crystal; space group; functional; atomic volume [A^3/atom]; measured
orthorhombic ZnGeN2; Pna21; r2SCAN+D4; 11.2; volume = 11.40 Å³/atom (diffraction)